Na6(SO4)2ClF [Fm-3m], at 300 K by DFT-r2SCAN → 50% quantile of the κL-weighted phonon frequency distribution 75 cm⁻¹, 90% quantile of the κL-weighted phonon frequency distribution 166 cm⁻¹
Ni1−xAlx (x = 0.254) [#225], chemically disordered alloy by DFT-r2SCAN → heat of formation -0.29 eV per atom
BaP2TeO8 [#155] by DFT-r2SCAN → calculated Eg (direct) 3.70 eV, calculated SOC-corrected band gap 3.22 eV
Ag2SrTe2 [#164] by DFT-PBEsol → minimum optical phonon frequency ω_min at the Γ point (imaginary modes negative) 32.16 cm⁻¹
C13H8N3O7Re [P-1] by r2SCAN+rVV10 → heat of formation -0.47 eV per atom
Nd(ClO4)3 [P63/m] by DFT-r2SCAN (remark: 4f levels left out) → pressure coefficient of the band gap dE_g/dP 99.2 meV/GPa, calculated slope of Eg versus the natural logarithm of volume -2.67 eV, calculated volume deformation potential of the minimum direct band gap -2.95 eV, bulk modulus B 26.9 GPa
PbZrCaBaO6 [#12], 2 + 2 superlattice by DFT-r2SCAN (remark: doubtful: two programs disagree under PBEsol) → mh* (harmonic average over directions) 2.114 m0
AlCd2AgSe4 [#121] by DFT (LDA) → mh* (harmonic average over directions) 0.259 m0
PtNiSr3O6 [#167], at 300 K by r2SCAN+U → 50% quantile of the κL-weighted phonon frequency distribution 56 cm⁻¹, 90% quantile of the κL-weighted phonon frequency distribution 171 cm⁻¹
Ta2Hg2O7 [#227], pH: 7 by a Pourbaix diagram (r2SCAN, with tabulated energies of ions and oxides) → aqueous decomposition free energy ΔG_pbx at 1.23 V and pH 7 0.00 eV per atom, atomic fraction lost to dissolution or gas evolution at pH 7 and 1.23 V (excluding O and H) 0.00 %, volume of oxygen-bearing solid decomposition products relative to the original volume at 1.23 V and pH 7 0.0
V2ZrNa3Se6 [#12] by DFT-r2SCAN → heat of formation -1.34 eV per atom
cubic CaSiO3 perovskite [#221] by SCAN → heat of formation -3.16 eV per atom; vs measured: CaSiO3 (triclinic, P-1): formation enthalpy = -1635 kJ/mol